DFT results

formula & symmetry & case & theory & result & measured \\
\hline
Ca3FeAlZr2SiO12 & I-42d & - & r2SCAN+U & EFG tensor eigenvalue V$_{zz}$ for Zr 9.13 ×10²¹ V/m²; zirconium electric field gradient (EFG) asymmetry parameter 0.31; Zr NQCC (absolute value) 38.8 MHz; highest-frequency Zr NQR line 11.4 MHz & - \\
cadmium monosulfide & Pmmn, orthorhombic & T = 300 K & r2SCAN+rVV10 & frequency ω at which the normalized cumulative κ$_{L}$ of 100 nm grains reaches 50% 40 1/cm; frequency ω at which the normalized cumulative κ$_{L}$ of 100 nm grains reaches 90% 107 1/cm & - \\
plumboselite (Pb$_{3}$O$_{2}$(SeO$_{3}$)) & - & - & r2SCAN+rVV10 & average volume per atom 17.8 A^3/atom & volume = 18.11 Å³/atom (diffraction) \\
SrIrGa$_{4}$ & Pmma, orthorhombic & - & r2SCAN meta-GGA & orbital-resolved DOS at E$_{F}$ for Sr 4d (eV⁻¹ per Sr atom) 0.20; orbital-resolved DOS at E$_{F}$ for Ir 5d (eV⁻¹ per Ir atom) 0.26; orbital-resolved DOS at E$_{F}$ for Ga 4s (eV⁻¹ per Ga atom) 0.031; orbital-resolved DOS at E$_{F}$ for Ga 4p (eV⁻¹ per Ga atom) 0.23 & - \\